According to r2SCAN+rVV10, CsRbAg₂Br₄ (P4/mmm) has a closest Ag–Br contact distance of 2.78 Å, a closest Rb–Br contact distance of 3.41 Å and a closest Cs–Br contact distance of 3.65 Å.

At the r2SCAN level, the (110) type-I clathrate Ba₄Si₂₃ surface (outermost layer 2 Si, subsurface 2 Si and Si) shows an E_vac − EF of 4.1 eV.

According to r2SCAN, Mo₂Al₁₃ (P-1) has an absorption cross section per unit volume of a small sphere in water from 400 to 700 nm of 6.6 μm²/μm³ and an absorption cross section per unit volume of a small sphere in water from 700 to 1350 nm of 3.0 μm²/μm³.

According to HSE06 with spin–orbit coupling, electrons in cubic CsSnCl3 (Pm-3m) has a Seebeck coefficient (1e+18 cm⁻³ doping, 600 K) of -391 μV/K, a Seebeck coefficient (1e+19 cm⁻³ doping, 600 K) of -213 μV/K and a Seebeck coefficient (1e+20 cm⁻³ doping, 600 K) of -101 μV/K.

According to r2SCAN, RbSm₂CuSe₄ (Cmcm) has a mean atomic volume of 28 Å^3/atom. Experiment gives it a volume of 27.01 Å³/atom (diffraction).

According to r2SCAN+rVV10, C₁₄H₂₆AuF₆N₁₀Ni₂O₄P (P-1) has a closest Ni–N contact distance of 2.01 Å.

At the HSE06+D3 level, carbon disulphide (CS₂) (Pnma) shows a mean atomic volume of 30 Å^3/atom.

According to r2SCAN+rVV10, LuIr₂ (110) (Fd-3m)/CaCN₂ (01-12) (R-3m) (remark: this method failed a lab check: work of separation) has a work of separation of 1.54 J/m².

According to vdW-DF3-opt2, uranium trisilicide (USi₃) (Pm-3m) has a μ_spin(U) of 0.00 μB.

According to r2SCAN, a-SiB₀.₁₈₈C₀.₄₅₈N₀.₄₃₈ (ρ = 2.613 g/cm³) (remark: a learned potential made the glass) has a static relative permittivity of 12.433.

At the r2SCAN+U level, Fe(SeO₄)F (C2/c) shows a vibrational free energy at 50 K of 71 meV/atom, a vibrational free energy at 100 K of 70 meV/atom, a vibrational free energy at 200 K of 60 meV/atom, a vibrational free energy at 298 K of 43 meV/atom, a vibrational free energy at 600 K of -44 meV/atom and a vibrational free energy at 1000 K of -214 meV/atom.

According to r2SCAN, Sr₄PdGa₃ (Pmm2) has a Vzz(Pd) of -7.46 ×10²¹ V/m², an asymmetry parameter η of the Pd EFG tensor of 0.29, a modulus of the palladium nuclear quadrupole coupling e²Qq/h of 119 MHz and a highest zero-field quadrupole resonance frequency of the Pd nuclei of 35.1 MHz.

According to r2SCAN, Ba3MgGeN4 (Pnna) has a static dielectric constant ε0 of 22.

At the r2SCAN with HSE06 band edges level, the Hᵢ defect in In₃AlO₆ (R-3) shows a transition level ε(1+/0) measured from the VBM of 3.31 eV and a transition level ε(1+/0) measured down from the CBM of 0.03 eV.

At the r2SCAN+rVV10 level, amorphous C57Si32H11 at 2.362 g/cm³ (remark: a learned potential made the glass) shows a pressure (p) of -1.8 GPa.

According to r2SCAN with HSE06 band edges, C on O's site in Ba3P6O6N8 (P-3) (in equilibrium with the phases into which the crystal would decompose) (remark: further charges may be stable) has a formation energy E_f of the defect with charge +1 for a Fermi level at the top of the valence band of 3.11 eV, a formation energy E_f of the defect with charge 0 for a Fermi level at the top of the valence band of 4.52 eV, a formation energy E_f of the defect with charge -1 for a Fermi level at the top of the valence band of 7.27 eV and a formation energy E_f of the defect with charge -2 for a Fermi level at the top of the valence band of 10.87 eV.

According to r2SCAN, LaZn₃Ge (Cmcm) has a ρ(300 K) of 21 μΩ-cm.

According to r2SCAN, VMn₂Co (P4/mmm) has an unscreened intraband plasma energy of 3.90 eV, a minimum Drude plasma frequency over polarization directions of 3.75 eV, a lowest plasmon energy of 9.47 eV, a solar absorptance of an opaque sample of 46 %, a T_vis of a 10 nm film of 19 % and an energy width ΔE of the hyperbolic window of 0.00 eV.

At the r2SCAN+U level, Ba₂CaPuO₆ (C2/m) shows a magnitude of the Pu spin magnetic moment with spin-orbit coupling of 1.94 μB.

At the HSE06 level, Lu on Hf's site next to Mg on Hf's site in monoclinic HfO2 (P21/c) shows a metastable transition level ε(2−/3−) measured from the VBM of 1.40 eV and a metastable transition level ε(2−/3−) measured down from the CBM of 4.29 eV.

According to r2SCAN, a-Si₂₃.₆Al₁₁.₆O₆₄.₇ (remark: a learned potential made the glass) has a static relative permittivity of 4.535.

At the HSE06 with spin–orbit coupling level, hole-type charge carriers in Ag₂HgSiTe₂Se₂ (C2) shows a (PF/τ)_max (300 K) of 13 ×10¹⁰ W/(m K² s), a (PF/τ)_max (600 K) of 34 ×10¹⁰ W/(m K² s) and a (PF/τ)_max (900 K) of 50 ×10¹⁰ W/(m K² s).

At the r2SCAN level, CoRhGa2 (Fm-3m) shows an electronic density of states at the Fermi level N(EF) of 0.25 per eV per atom.

According to r2SCAN+U, monoclinic La₂ZnMnO₆ has an rms displacement u_rms of La along [100] at T = 298 K of 0.072 Å, a √⟨u_b²⟩ of La at 298 K of 0.075 Å, an rms thermal displacement of La atoms parallel to c at 298 K of 0.073 Å, an rms displacement u_rms of Zn along [100] at T = 298 K of 0.070 Å, a √⟨u_b²⟩ of Zn at 298 K of 0.070 Å and an rms thermal displacement of Zn atoms parallel to c at 298 K of 0.073 Å.